Fe3H16C4Se4N4 (C2/c, Z = 4, 90 K, diffraction) was studied experimentally, and its volume of the unit cell equals 1354 Å³.

In2Te3 (α, sphalerite, F-43m, 180 atoms per cell) was studied experimentally, and its volume of the unit cell equals 6321 Å³.